With r²SCAN, we obtain for MoCuO$_{4}$-III (P$\bar{1}$) a distance to the next valence band of its spin of 0.00 eV.
With r²SCAN, we obtain for the (011) facet of Zr$_{7}$S$_{12}$ (P$\bar{1}$) (2 S termination above 2 Zr and, on the other side, 2 S termination above 2 S, 2 Zr, 2 S and 2 Zr) a mean surface energy of 0.63 J/m² and a mean tensile surface stress averaged over directions of 0.6 N/m.
Calculations on HgMgTe$_{2}$ (I$\bar{4}$2d) with HSEsol yield a formation energy of -0.6 eV per atom.
With PBEsol, we obtain for MoFeCa$_{2}$O$_{6}$ (Fm$\bar{3}$m) a density of states within about 0.2 eV of the Fermi level of 0.198 states/eV per atom, a spin polarisation near the Fermi level of -58.26 % and a largest spin moment on one atom of 3.679 μB. As measured, MoFeCa2O6 (P21/c) has an ordered moment of 4 μB (for Fe, neutron diffraction).
With HSE06, we obtain for a W$_{\mathrm{Nb}}$ center in NbTiGe (I4/mmm) (1-in-10 replacement) a density of states within about 0.4 eV of the Fermi level of 0.403 states/eV per atom.
Calculations on the (010) surface of Ca2Cu3Si (Cm) (ending in Ca2Cu3Si over Ca2Cu3Si) with r²SCAN yield a surface energy of 1.1 J/m².
Calculations on Pd$_{8}$Ir (I4/mmm) with HSE06 yield a volume of 15 Å³ per atom.
Calculations on CuLa$_{2}$Ge$_{3}$ (Pmm2) with r²SCAN yield a log moment slope with log volume of -0.53 and a hydrostatic bulk modulus of 79.0 GPa.
Calculations on a H$_{\mathrm{i}}$ center in cubic ScF$_{3}$ with HSE06 yield a transition level above valence band (+1/-1) of 6.29 eV and a transition level below conduction band (+1/-1) of 2.51 eV.
Calculations on Sn$_{4}$Pt$_{3}$NiLa$_{2}$ (P$\bar{4}$m2) with r²SCAN yield a unscreened plasma energy of free electrons of 4.24 eV, a least unscreened plasma energy over polarisations of 3.03 eV, a lowest plasmon of 12.85 eV, a plasmonic quality −ε1/ε2 at 633 nm of 0.09, a sunlight absorbed by an opaque piece of 44 % and a daylight through a 10 nm film of 34 %.
With r2SCAN+rVV10, we obtain for a-B$_{0.66}$Ba$_{0.17}$Si$_{0.17}$O$_{1.5}$ (remark: a learned potential made the glass) a harmonic heat capacity (500 K) of 0.791 J/(g K) and a harmonic heat capacity (600 K) of 0.850 J/(g K).
Calculations on mobile holes (h⁺) in CuBiOTe (P4/nmm) with r2SCAN + SOC (remark: The undoped crystal's own electrons and holes change the coefficient by 10 μV/K or more up to 10²⁰ per cm³ at 300 K, up to 10²⁰ at 600 K and up to 10²¹ at 900 K, and the second set's often at heavier doping and lower temperature too. Those values, of which some even have their sign reversed, hang on the overlap, and on giving electrons and holes the same relaxation time. r2SCAN can close a real gap. HSE06 gives these bands a gap of 0.20 eV) yield a Seebeck coefficient at 600 K (doping 1e+18 per cm³) of -10 μV/K, a Seebeck coefficient at 600 K (doping 1e+19 per cm³) of -5 μV/K, a Seebeck coefficient at 600 K (doping 1e+20 per cm³) of 48 μV/K and a Seebeck coefficient at 600 K (doping 1e+21 per cm³) of 98 μV/K.
Calculations on cubic RuTe$_{2}$ with r2SCAN+rVV10 yield a formation energy of -0.4 eV per atom. In experiments on it, the formation enthalpy is -121.1 kJ/mol (powder, 298.15 K, Knudsen effusion mass spectrometry at 860-1030 K).
With r2SCAN+U shifted to the HSE06 gap, we obtain for InUBr5 (C2/c) a refractive index at long wavelengths of 1.94, an electronic permittivity of 3.76, a refractive index at 589 nm of 2.03, a birefringence at long wavelengths of 0.120, a birefringence at 589 nm of 0.157 and an onset of direct absorption at 1 per μm of 2.72 eV.
With r²SCAN, we obtain for Li7TaO6 (R3) a distance to the next valence band of 0.07 eV.
With r²SCAN, we obtain for In$_{2}$AgSr (R$\bar{3}$m) a unscreened plasma energy of free electrons of 4.55 eV, a least unscreened plasma energy over polarisations of 2.59 eV, a lowest plasmon of 10.47 eV, a plasmonic quality −ε1/ε2 at 633 nm of 0.31, a sunlight absorbed by an opaque piece of 43 % and a daylight through a 10 nm film of 44 %.